DFT results

## epsilon-VO5P (space group Cc)
GW (G0W0 from r2SCAN) results
calculated band gap: 3.74 eV

## monoclinic Li2SeI6 (space group C2/m)
DD-r2SCANH with spin-orbit coupling results
calculated band gap: 1.60 eV

## tetragonal Mn3Li2O4 (space group P-4)
r²SCAN results
calculated band gap: 1.34 eV

## triclinic AlCrO7As (space group P1)
r2SCAN+U results
calculated band gap: 2.18 eV

## rhombohedral ordered CsBr0.5Cl2.5 (space group R-3m)
HSE results
calculated band gap: 3.92 eV

## hexagonal SnCdSr (space group P-62m)
GGA-PBE results
calculated band gap: 0.00 eV

## monoclinic PdPrKO3 (space group C2/m)
r²SCAN results
remark: 4f levels left out
calculated band gap: 0.82 eV

## monoclinic InCuRb2Br6 (space group P21)
HSEsol results
calculated band gap: 2.82 eV

## BiU2N2 (space group I4/mmm)
GGA-PBE results
calculated band gap: 0.00 eV

## monoclinic ordered Sn0.5Ge0.5S (space group P21/c)
GW (G0W0 from r2SCAN) results
calculated band gap: 1.79 eV

## hexagonal ordered Si0.5Sn0.5 (space group P-6m2)
GLLB-SC results
calculated band gap: 0.43 eV

## rhombohedral ScNaSe2 (space group R-3m)
HSE results
calculated band gap: 2.21 eV

## tetragonal AlB2P2As (space group I-4m2), +1.5% uniaxial strain along [001], other dimensions held
GW (G0W0 from PBE) results
calculated band gap: 1.15 eV

## cubic SnMnF6 (space group Fm-3m)
r2SCAN+U results
calculated band gap: 2.93 eV

## GaAlSb2 (space group P-4m2)
HSE06@PBE results
calculated band gap: 0.99 eV

## AlP (space group Pbca)
r²SCAN results
calculated band gap: 2.39 eV
measured: AlP (F-43m): band gap 2.52 eV

## half-Heusler ZnLiAs (space group F-43m)
DFT-LDA results
calculated band gap: 0.76 eV
measured: band gap 1.51 eV

## orthorhombic NbRbO3 (space group Pbcm)
HSE results
calculated band gap: 5.40 eV

## monoclinic TiBaO3 (space group Pm), +1.5% biaxial strain in the (001) plane
HSE results
calculated band gap: 3.25 eV
measured: unstrained TiBaO3 (phase not stated): band gap 3.41 eV (polycrystal, thermal gap extrapolated to 0 K from high-temperature redox enthalpies, high-temperature equilibrium conductivity)

## rhombohedral LuAgTe2 (space group R3m)
HSE results
calculated band gap: 1.43 eV

## LiMg2MnH6 (space group Fm-3m)
HSE results
calculated band gap: 3.79 eV

## ceria (CeO2) (space group Fm-3m), -0.75% biaxial strain in the (001) plane
MS2 results
calculated band gap: 2.15 eV
measured: unstrained CeO2 (fluorite, Fm-3m): band gap 3.23 eV (diffuse reflectance)

## orthorhombic CuMgP (space group Pnma)
HSE results
calculated band gap: 0.49 eV

## triclinic Ni5Sr2O10Br2 (space group P-1)
r2SCAN+rVV10 results
calculated band gap: 0.69 eV

## tetragonal MnCsSbO4 (space group P4/nmm)
r2SCAN+U results
calculated band gap: 0.80 eV

## monoclinic ordered Al0.5In0.5N (space group Cm), on the lattice of InGaN2
GGA-PBE results
calculated band gap: 0.92 eV
measured: Al0.5In0.5N (alloy, wurtzite, P63mc): optical gap 2.56 eV (film, sputtered on sapphire, degenerate n-type 10^20-10^21 cm-3, Burstein-Moss shifted)

## Fe3OsSb8 (space group P2/m)
r²SCAN results
calculated band gap: 0.00 eV

## trigonal Sr2CN2F2 (space group P-3m1)
r2SCAN+rVV10 results
calculated band gap: 4.03 eV

## RaCd2As2 (space group P-3m1)
HSE results
calculated band gap: 0.51 eV

## rhombohedral PbBa2TeO6 (space group R-3)
r²SCAN results
calculated band gap: 2.50 eV

## orthorhombic AuCsTeO5 (space group Cmcm)
HSE results
calculated band gap: 3.29 eV

## rhombohedral Ba2OS (space group R-3m)
HSE results
calculated band gap: 3.07 eV